Formula & Symmetry & System & Functional & Remark & Result & experimental value \\
\hline
Zn$_{2}$Ni$_{3}$Si$_{4}$ & P-3m1 & - & r2SCAN & - & ΔE$_{f}$ -0.30 eV per atom & - \\
wurtzite ZnS & P6$_{3}$mc & -0.75% biaxial strain in the (0001) plane & Stillinger-Weber (force field) & - & V/N 19.6 Å3/atom & unstrained ZnS (P63mc): volume = 19.81 Å³/atom (diffraction) \\
ordered ZnS$_{0.5}$Se$_{0.5}$ & P3m1 & -0.8% biaxial strain in the (0001) plane & LDA & - & calculated band gap 1.36 eV & - \\
W$_{3}$Ta & Cmmm & - & PET-OMAD-S (machine-learned potential) & - & incompressibility 262 GPa & - \\
CsTaMoO6 & Cc & - & DD-r²SCANH with spin-orbit coupling & - & energy by which the lowest direct gap exceeds the band gap with the DD-r2SCANH functional 0.10 eV & - \\
Sn$_{2}$CsI$_{5}$ & Cmmm & - & r²SCAN+rVV10 & - & V/N 44.2 Å3/atom & - \\
ordered Hf$_{0.25}$Zr$_{0.75}$O$_{2}$ & P-4m2 & +0.8% uniaxial strain along [110] & r2SCAN & - & energy relative to the unstrained structure 0.897 meV per atom; stress along the uniaxial loading direction (positive for tension) 3.518 GPa & - \\
Mg4Ag3PdSb4 & P-43m & - & PBEsol & - & crystal density 6.391 g cm⁻³; mean nearest-neighbor separation 2.735 angstrom; lattice constant a 6.411 angstrom; average distance between Pd and its 8 nearest neighbours 2.719 angstrom; average distance between Ag and its 8 nearest neighbours 2.796 angstrom & - \\
As$_{2}$O$_{2}$Cl$_{6}$ & C2/m & - & r²SCAN+rVV10 & - & net magnetization 0.00 Bohr magnetons per atom & - \\
WVS4 & C2/m & sheet, 1 layer & PBE+D3(BJ) & - & cleaving energy 0.59 J m⁻² & - \\
CaCoGe2 & Cmcm & - & PBEsol & - & V/N 17.8 Å3/atom & - \\
L12 TiPd$_{3}$ & - & - & PET-OMAD-S (machine-learned potential) & - & polycrystalline longitudinal elastic wave velocity v$_{l}$ 5.488 km/s; shear sound speed (polycrystalline) 3.028 km/s; Debye temperature from elastic constants 412.4 K & - \\
Na2LiAlF6 & P21/c & - & HSE06 & - & calculated band gap 10.09 eV & - \\
OsP4 & P21/c & - & r2SCAN & - & V/N 15.8 Å3/atom & - \\
smithsonite (ZnCO$_{3}$) & - & - & PBE+D4 & doubtful: it includes the strain energy of another functional's geometry & ΔE$_{f}$ -1.46 eV per atom & formation enthalpy = -812.78 kJ/mol (298.15 K) \\
SrSi2S5 & Fd-3m & - & r2SCAN & - & calculated direct gap E$_{g}$^dir 3.09 eV & - \\
Al$_{3}$CoHf$_{2}$ & R-3m & - & r2SCAN & - & maximum local moment m$_{max}$ 1.37 Bohr magnetons; net magnetization 0.00 T; abs(P(E$_{F}$)) 0.0 %; ferromagnetic stabilization energy relative to the lowest competing magnetic order -43 meV per magnetic atom & - \\
Na2S & - & (111) film, about 11 Å thick, with Li for the outermost Na & BLYP & - & EA 1.77 eV & - \\
Al2BAs3 & P3m1 & - & LDA & - & calculated band gap 0.50 eV & - \\
MnGeN$_{2}$ & Pna2$_{1}$ & - & r2SCAN & - & V/N 11.8 Å3/atom & - \\
In$_{2}$Au & Fm-3m & at 4 GPa & PBEsol & - & lattice constant a 6.422 angstrom; crystal density 10.70 g cm⁻³; mean nearest-neighbor separation 2.781 angstrom; shortest In–neighbor distance in the first coordination shell 2.781 angstrom; first-shell In bond distance (max.) 2.781 angstrom; dilatation ΔV/V -4.591 % & In2Au (Fm-3m) at ambient pressure: density = 10.3 g/cm³; In2Au (fluorite, Fm-3m) at ambient pressure: a = 6.52 Å (298 K) \\
GaSbO$_{4}$ & P2/c & - & HSE06 & - & calculated band gap 3.42 eV & - \\
Ir$_{3}$SrB$_{2}$ & P6/mmm & - & PBEsol, at 300 K with vibrations & - & mean atomic volume at T = 300 K from the PBEsol functional with lattice vibrations 13.61 Å3/atom & - \\
B3 AlAs & - & - & PBE & - & effective mass of electrons 0.32 mₑ & electron mass = 0.71 m_e (zinc blende, density-of-states) \\